Simulation summary

compound, space group, system, theory, remark, result, lab value
amorphous As30Ge29Se41, -, -, r2SCAN+rVV10, a learned potential made the glass, density 4.59 g/cm³, -
Au2Sn3, P6_3/mmc, -, PET-OMat-S (machine-learned potential), -, lowest optical phonon at the zone centre (negative if imaginary) 17.79 cm⁻¹, -
HfSiO4/RuY interface, -, -, r2SCAN with HSE06 band edges, a learned potential made the glass; doubtful, hole barrier 4.887 eV, -
WO(PO4), P2_12_12_1, -, r2SCAN+U, -, vibrational free energy (50 K) 90 meV/atom; vibrational free energy (100 K) 88 meV/atom; vibrational free energy (200 K) 80 meV/atom; vibrational free energy (298 K) 66 meV/atom; vibrational free energy (600 K) -10 meV/atom; vibrational free energy (1000 K) -163 meV/atom, -
Cu2C2N3H2Cl2, Imma, -, DFT (r2SCAN), -, mean Bader basin volume (Cu) 13.2 Å³; mean Bader basin volume (C) 8.4 Å³; mean Bader basin volume (N) 12.1 Å³; mean Bader basin volume (H) 5.6 Å³; mean Bader basin volume (Cl) 27.1 Å³, -
MgTi5N6, C2/m, -, DFT (r2SCAN), -, states at the Fermi level 0.34 per eV per atom, -
La2IrGa, P2_1/m, -, r2SCAN+rVV10, -, calculated band gap 0.00 eV, -
Ca2Pd3Ge, R-3m, -, DFT (r2SCAN), -, interband ε2 (0.5 eV) 40; interband ε2 (0.75 eV) 47; interband ε2 (1 eV) 56; interband ε2 (1.25 eV) 34; interband ε2 (1.5 eV) 23; interband ε2 (2 eV) 14, -
K3SmAs2S8, C2/c, on the r2SCAN+rVV10 structure, PBE0, 4f levels left out, calculated band gap 3.48 eV, band gap 2.2 eV (UV/vis/NIR spectroscopy)
RuCu3Al6, P3m1, -, DFT (r2SCAN), -, bulk modulus 126 GPa, -
FeTiV4O12, C2, -, hybrid DFT (HSE06), -, calculated least direct gap 1.65 eV, -
TeSe2, R-3m, -, HSE06+SOC, -, undoped conductivity over relaxation time (300 K) 0.0057 ×10¹⁸ per Ω m s; undoped conductivity over relaxation time (600 K) 0.30 ×10¹⁸ per Ω m s; undoped conductivity over relaxation time (900 K) 1.3 ×10¹⁸ per Ω m s, -
La5Si3, I4/mcm, "lanthanum–silicon anti-site defect pair, charge: 0", DFT (r2SCAN), -, energy to exchange two nearby atoms 2.84 eV, -
ZnIn2Te3Se, P1, Fe-on-Zn substitution (Fe_Zn), r2SCAN+rVV10 with HSE06 band edges, further charges may be stable, emission width at 300 K (electron capture at charge +1) 0.20 eV, -
CsBa2Cr2F11, I4/mmm, -, r2SCAN+U, -, net magnetic moment 0.00 μB per atom, -
CsAgBr2, P4/nmm, -, HSE12s, -, calculated smallest direct gap 3.742 eV; hole mass (harmonic mean over directions) 0.911 m_e, -